Simulation summary

DFT (PBEsol) run on In4AlP5 [R3m] (remark: without LO-TO splitting) finished: top optical phonon = 430 cm⁻¹
DFT (PBEsol) run on hcp Sc [P63/mmc], -3% uniaxial strain along [0001] (remark: without LO-TO splitting) finished: top optical phonon = 260 cm⁻¹ [lab value: unstrained Sc (P63/mmc): highest zone-centre phonon = 230.5 cm⁻¹ (inelastic neutron scattering)]
r2SCAN meta-GGA run on rubidium hafnium oxide (Rb2HfO3) [Cmcm] (remark: without LO-TO splitting) finished: top optical phonon = 725 cm⁻¹
DFT-LDA run on NaCl-type silver chloride, at 4 GPa (remark: without LO-TO splitting) finished: top optical phonon = 155 cm⁻¹ [lab value: AgCl (Fm-3m) at ambient pressure: highest zone-centre phonon = 105 cm⁻¹ (290 K, far-infrared reflection)]
DFT (PBEsol) run on Tl2SiF6 [Fm-3m] (remark: without LO-TO splitting) finished: top optical phonon = 704 cm⁻¹ [lab value: highest zone-centre phonon = 690 cm⁻¹ (powder, ATR infrared spectroscopy)]
GFN1-xTB (tight binding) run on Al2 As1 In1 P2 [I-4m2] (remark: without LO-TO splitting) finished: top optical phonon = 389 cm⁻¹
r2SCAN meta-GGA run on rock-salt niobium carbide, +2.4% uniaxial strain along [110] (remark: without LO-TO splitting) finished: top optical phonon = 521 cm⁻¹ [lab value: unstrained NbC (Fm-3m): zone-centre TO phonon = 17 THz (zone-centre optical mode, TO and LO not distinguished)]
DFT (PBEsol) run on Rb2PtC2 [P-3m1] (remark: without LO-TO splitting) finished: top optical phonon = 1791 cm⁻¹ [lab value: highest zone-centre phonon = 1833 cm⁻¹ (powder, Raman)]
DFT (PBEsol) run on YAg2 intermetallic [I4/mmm], on the lattice of ScAg2 (remark: without LO-TO splitting) finished: top optical phonon = 217 cm⁻¹
SevenNet-l3i5 (machine-learned potential) run on Cu2Co3Ni3 [P-4m2] (remark: without LO-TO splitting) finished: top optical phonon = 283 cm⁻¹
r2SCAN meta-GGA run on KAu3S2 [P63/mmc] (remark: without LO-TO splitting) finished: top optical phonon = 351 cm⁻¹
DFT (PBEsol) run on AlB2-type VB2 [P6/mmm] (remark: without LO-TO splitting) finished: top optical phonon = 945 cm⁻¹
EAM (force field) run on W5Ti3 intermetallic [R32] (remark: without LO-TO splitting) finished: top optical phonon = 372 cm⁻¹
PET-OMAD-S (machine-learned potential) run on BeMgZnTe3 [P3m1] (remark: without LO-TO splitting) finished: top optical phonon = 466 cm⁻¹
GFN1-xTB (tight binding) run on zinc-blende Sn0.5Ge0.5 (remark: without LO-TO splitting) finished: top optical phonon = 229 cm⁻¹
PET-MAD-S 1.6 (machine-learned potential) run on PbMg4S5 [I4/mmm] (remark: without LO-TO splitting) finished: top optical phonon = 355 cm⁻¹
HSE06 hybrid DFT run on sodium sulfate (Na2SO4) [C2] (remark: without LO-TO splitting) finished: top optical phonon = 1160 cm⁻¹ [lab value: Na2SO4 (thenardite, Fddd): highest zone-centre phonon = 1154 cm⁻¹ (Raman spectroscopy)]
DFT (PBEsol) run on β-cristobalite SiO2 [I-42d], +1% biaxial strain in the (001) plane (remark: without LO-TO splitting) finished: top optical phonon = 1117 cm⁻¹ [lab value: unstrained SiO2 (rutile (stishovite), P42/mnm): highest zone-centre phonon = 967 cm⁻¹ (Raman scattering)]
r2SCAN meta-GGA run on gallium phosphate (GaPO4) [Pnma] (remark: without LO-TO splitting) finished: top optical phonon = 1240 cm⁻¹
DFT (PBEsol) run on TaWMoIr intermetallic [F-43m] (remark: without LO-TO splitting) finished: top optical phonon = 215 cm⁻¹
r2SCAN meta-GGA run on B3 N6 Na1 Sr4 [Im-3m] (remark: without LO-TO splitting) finished: top optical phonon = 1714 cm⁻¹
PET-OMAD-S (machine-learned potential) run on matlockite-type SrFBr [P4/nmm] (remark: without LO-TO splitting) finished: top optical phonon = 282 cm⁻¹
DFT (PBEsol) run on diamond cubic Si [Fd-3m], at 3 GPa (remark: without LO-TO splitting) finished: top optical phonon = 524 cm⁻¹ [lab value: Si (Fd-3m) at ambient pressure: highest zone-centre phonon = 523 cm⁻¹ (298 K, Raman scattering)]
DFT (PBEsol) run on Heusler LiNi2Sn (remark: without LO-TO splitting) finished: top optical phonon = 411 cm⁻¹